Formula & Space group & Case & Theory & Sommerfeld coefficient [mJ/(mol K²)] & observed \\
\hline
RhNi$_3$Se$_8$ & P-3m1, trigonal & 2D sheet, 1L & PBEsol+DMFT & 6.42 & - \\
Ni$_8$Cu & I4/mmm, tetragonal & (110) slab, 10.4-Å-thick slab & PBEsol+DMFT & 295.92 & - \\
Cr$_4$ZnC$_2$P & P-6m2, hexagonal & - & PBEsol+DMFT & 17.664 & - \\
SrMoS3 & Pm-3m & - & PBEsol+DMFT & 7.990 & - \\
WCo$_7$ & Fm-3m, cubic & under biaxial strain of +1% in the (001) plane & PBEsol+DMFT & 72.080 & - \\
MnRu$_2$Co$_3$ & C2/m, monoclinic & - & PBEsol+DMFT & 32.724 & - \\
LuNiPb & P6$_3$mc, hexagonal & P = 4 GPa & PBEsol+DMFT & 9.738 & - \\
MgRuO4 & Pnc2 & - & PBEsol+DMFT & 10.410 & - \\
YFeGa & P4/nmm, tetragonal & - & PBEsol+DMFT & 6.936 & - \\
PtNi$_5$ & Cmmm, orthorhombic & at the lattice parameters of CoNi$_5$ & PBEsol+DMFT & 66.54 & - \\
MgNiPtZn & F-43m & - & PBEsol+DMFT & 5.560 & - \\
Ru2Co2CuAl5 & P4/mmm & - & PBEsol+DMFT & 7.19 & - \\
Ni3P2 & P-4m2 & +2% uniaxial strain along [100] & PBEsol+DMFT & 9.630 & - \\
Co$_5$Pd & P-3m1, trigonal & P = 15 GPa & PBEsol+DMFT & 75.36 & - \\
Mo4AlSn & I422 & - & PBEsol+DMFT & 15.708 & - \\
Cr6SnSi & Pm-3 & - & PBEsol+DMFT & 17.232 & - \\
Ir$_8$Ni & I4/mmm, tetragonal & - & PBEsol+DMFT & 25.407 & - \\
Ni$_2$InSn & P4/mmm, tetragonal & - & PBEsol+DMFT & 2.952 & - \\
NiSb$_2$ & Pa-3, cubic & (001) slab, 9.3-Å-thick slab & PBEsol+DMFT & 2.532 & - \\
Ru$_2$ZnAl$_3$ & Cmmm, orthorhombic & - & PBEsol+DMFT & 5.670 & - \\
Hf$_5$Mo & Cmmm, orthorhombic & - & PBEsol+DMFT & 15.174 & - \\
Y$_2$Co$_3$Ge & R-3m, rhombohedral & - & PBEsol+DMFT & 21.012 & - \\
ZrVSb & I4/mmm, tetragonal & (001) slab, 14.3-Å-thick slab & PBEsol+DMFT & 7.032 & - \\
B20 NiSi & P213 & -2.4% uniaxial strain along [001] & PBEsol+DMFT & 1.236 & unstrained NiSi (Pnma): Sommerfeld coefficient 1.73 mJ/(mol K²) \\
Ti$_2$N & P-31m, trigonal & - & PBEsol+DMFT & 6.714 & - \\
Hf$_2$V & P4/nmm, tetragonal & - & PBEsol+DMFT & 9.714 & - \\
Ti$_4$In$_3$ & - & (0001) slab, t$_{film}$ ≈ 12 Å, surface ∥ parent {0001}_hex, Mg replacing the outermost In & PBEsol+DMFT & 35.728 & - \\
beta-Nb$_2$C & P-31m, trigonal & P = 9 GPa & PBEsol+DMFT & 2.580 & NbC0.5 (alloy, orthorhombic) at ambient pressure: Sommerfeld coefficient 0.839 mJ/(mol K²) \\
VTa2NbC4 & R3m & (11-20) surface, 4.6 Å film & PBEsol+DMFT & 13.408 & - \\
Zr$_4$TiZn & P4/mmm, tetragonal & (110) slab, 4.4-Å-thick slab & PBEsol+DMFT & 19.602 & - \\
CoNi$_2$Se$_4$ & C2/m, monoclinic & (010) slab, 5.4-Å-thick slab & PBEsol+DMFT & 6.125 & - \\
ZrTaFe$_2$ & P4/mmm, tetragonal & - & PBEsol+DMFT & 26.156 & - \\